compound  space group  case  theory  remark  result  measured
bismuth scandate  No. 161  -  GGA-PBEsol  -  mean atomic volume 13.5 A^3/atom  BiScO3 (C2): volume = 13.73 Å³/atom (diffraction)
Bi3 S3 Se1  No. 11  -  rev-vdW-DF2  -  N(E) within ~0.4 eV of E_F 0.266 states/eV per atom  -
Cr1 Hg1 O6 Se1  No. 5  -  r²SCAN  -  m*_DOS (electrons) 4.7 m_0; effective density of states in the conduction band at room temperature 2.5e+20 cm⁻³; energy separation to the next conduction band of the same spin 0.09 eV; m_h* 6.9 m_0; m_h* (DOS) 5.2 m_0; effective DOS N_v (T = 300 K) 3e+20 cm⁻³  -
Mn2Te3O8  C2/c  at 300 K  r²SCAN+U  -  κ_L along a 2.1 W/(m·K); lattice thermal conductivity along the b axis 1.7 W/(m·K); c-axis lattice thermal conductivity 2.1 W/(m·K)  -
P-3m1 MgBr2(0001) on P-3m1 MgAl2C2(0001)  -  -  r²SCAN+rVV10  -  work of separation 0.235 J/m2; minimum interfacial distance 3.47 Å; dipole potential step across the interface -0.253 eV  -
CaMnSnO4  Imma  at 300 K  r²SCAN+U  -  κ_ph 6.9 W/(m·K); isotopically pure κ_ph 6.9 W/(m·K); κ_ph with boundary scattering for 100 nm grains 4.6 W/(m·K); lattice thermal diffusivity 2.8 mm²/s; C_V per unit volume 2.43 MJ/(m³ K); heat-capacity-weighted anharmonic linewidth-to-frequency ratio in percent 2.5  -
I41/amd BaCu2O2(100) on I4/m Ba2CaWO6(101)  -  -  r²SCAN+rVV10  -  work of separation 1.52 J/m2; minimum interfacial distance 1.80 Å; dipole potential step across the interface 1.64 eV  -
Ge2 Se3 Si1 Y6  No. 12  -  r²SCAN+rVV10  metallic, and in good metals electrons carry most of the heat  ratio of bulk to shear moduli (K/G) 1.53; longitudinal acoustic velocity 5.07 km s⁻¹; sound velocity v_T (shear mode) 3.00 km s⁻¹; Debye sound velocity v_D 3.32 km s⁻¹; θ_D 339 K; amorphous limit of the lattice thermal conductivity 0.73 W/(m·K)  -
SrZnSn2  P21/m  (10-1) surface  r²SCAN  -  work function φ 2.99 eV  -
platinum triiodide  No. 15  O_I, 8f site at (0.14, 0.1, 0.12), in equilibrium with the host's decomposition products  r²SCAN+rVV10 with HSE06 band edges  -  E_f(q = +1, E_F = E_VBM) 2.49 eV; E_f(q = 0, E_F = E_VBM) 1.81 eV; E_f(q = -1, E_F = E_VBM) 2.48 eV  -
Al1 Ge1 Ni4  No. 26  -  GGA-PBEsol  -  N(E) within ~0.4 eV of E_F 0.529 states/eV per atom  -
B2 C2 Pr1(001) surface  No. 127  alternate slab termination  r²SCAN  -  γ_surf 1.77 J/m2  -